Calculations on LaPt₂ (Fd3̄m, No. 227) (at the lattice parameters of YPt₂) with PBE yield a density of states within about 0.2 eV of the Fermi level of 0.376 states/eV per atom. With PBEsol, we obtain for Ag₂ZrCl₆ (P3̄1m, No. 162) a formation energy of -1.23 eV/atom. With PBEsol, we obtain for CuRu3 (P4/mmm) a lowest optical phonon at the zone centre (negative if imaginary) of 144.7 cm⁻¹, a resistivity from phonons at 300 K (in the basal plane) of 14.81 μΩ cm, a resistivity from phonons at 300 K (along c) of 30.62 μΩ cm, an electron-phonon coupling constant λ of 0.735 and an electrons' mean free path at 300 K of 3.093 nm. With r2SCAN+rVV10, we obtain for indium oxychloride (InOCl) (Pmmn, No. 59) a density of 4.75 g/cm³, an energy above competing phases of -5 meV/atom and a cohesive energy of 3.98 eV/atom. Measurements on it find a density of 4.64 g/cm³. Calculations on GaBAs₂ (R3m, No. 160) (-1.5% (0001) biaxial strain) with PBEsol yield an elastic Debye temperature of 431.5 K. With PBEsol+D3(BJ), we obtain for fluorite-type barium fluoride (at a pressure of 5 GPa) a volume of 17.6 Å³/atom. Experiment gives BaF2 (Fm-3m) at ambient pressure a volume of 19.86 Å³/atom (diffraction). Calculations on rhombohedral antimony (+1% (0001) biaxial strain) with PBEsol yield a Drude plasma energy (along c) of 2.025 eV, a resistivity times mean free path, ρλ (along c) of 92.42 10⁻¹⁶ Ω m², an energy relative to the unstrained cell of 1.833 meV/atom and a mean in-plane stress, positive in tension of 0.961 GPa. With r²SCAN, we obtain for Ba₂BeAs₂ (Pnnm, No. 58) a magnetic moment of 0.00 μB/atom. With r²SCAN, we obtain for Ac₃CuGeO₇ (P6₃, No. 173) a density of 8.38 g/cm³, an energy above competing phases of 36 meV/atom and a cohesive energy of 6.05 eV/atom. Calculations on ZrIn (P4/mmm) with r²SCAN yield a density of 7.80 g/cm³, an energy above competing phases of -34 meV/atom, a cohesive energy of 4.48 eV/atom and a states at Fermi level of 0.58 per eV per atom. With r²SCAN, we obtain for neutral V_O in YCuO₃ (P6₃/mmc, No. 194) (O-rich conditions) a formation energy of -0.17 eV. Calculations on ZnO (F-43m) (-1% uniaxial strain along [001]) with PET-MAD-S 1.6+D3(BJ) (machine-learned potential) yield an energy relative to the unstrained cell of 0.197 meV/atom and a uniaxial stress, positive in tension of -0.495 GPa. With VASP (HSE06 on PBE+U geometries), we obtain for Ca–P in 8 nm of Ga20In16N36 a level above the valence edge of 0.8013 eV, a barrier to electron capture of 0.197 eV, a log10 of the SRH lifetime of -7.30 s and an internal quantum efficiency at 1000 A/cm² of 43.3 %. With VASP (PBEsol with hybrid band edges), we obtain for GaAs with 10^20.65 beryllium dopant atoms per cubic centimetre, synthesized at 900 °C with the anion share set to 0.7 (remark: in holes, at the solubility limit) a log10 of the doping limit per cm³ of 20.26. With r²SCAN, we obtain for zinc selenocyanate (Zn(SeCN)₂) (P2₁2₁2₁, No. 19) (remark: without LO-TO splitting) a highest zone-center phonon of 2203 cm-1. With WC, we obtain for NaTlO₂ (R3̄m, No. 166) (at a pressure of 4.5 GPa) a calculated smallest direct gap of 0.881 eV. With PBEsol, we obtain for L10 NiFe(1 1 0) (5.2 Å thick) a density of states within about 0.2 eV of the Fermi level of 1.028 states/eV per atom and a largest spin moment on one atom of 2.928 μB. With r²SCAN, we obtain for PdInO₂ (R3̄m, No. 166) a density of 7.52 g/cm³, a cohesive energy of 4.20 eV/atom and a states at Fermi level of 0.136 per eV per atom. Calculations on bismuth-I (at a pressure of 1 GPa) with PBEsol yield a shear modulus (Hill average) of 17.36 GPa, a Young's modulus (Hill average) of 46.19 GPa, an elastic constant C11 of 84.33 GPa, an elastic constant C12 of 33.97 GPa, an elastic constant C13 of 33.17 GPa and an elastic constant C33 of 51.21 GPa. Measurements on Bi (R-3m) at ambient pressure find a shear modulus of 12 GPa (cast), a Young's modulus of 32 GPa (in tension), a C12 of 24.7 GPa (single crystal, 301 K, adiabatic), a C13 of 24.7 GPa (single crystal, ultrasonic pulse echo) and a C33 of 38.1 GPa (single crystal, 300 K). Measurements on Bi (trigonal, R-3m) at ambient pressure find a C11 of 62.3 GPa (single crystal, 298 K). Calculations on anatase hafnium oxide(1 0 0) (4.0 Å thick) with PBEsol yield a surface energy of 1.00 J/m2. With WC, we obtain for LaYCF (R3m, No. 160) (superlattice with a 1 + 1 repeat) a calculated band gap of 0.00 eV. With LDA, we obtain for TaNb2 (Fd-3m) (on the lattice of TaV2) a density of states within about 0.2 eV of the Fermi level of 0.552 states/eV per atom. With r²SCAN, we obtain for RbAc₂CuSeS₃ (Cmcm, No. 63) a formation energy of -1.91 eV/atom. Calculations on NH₄SnF₃ (Cm, No. 8) with HSE06+D3 yield a magnetic moment of 0.00 μB/atom.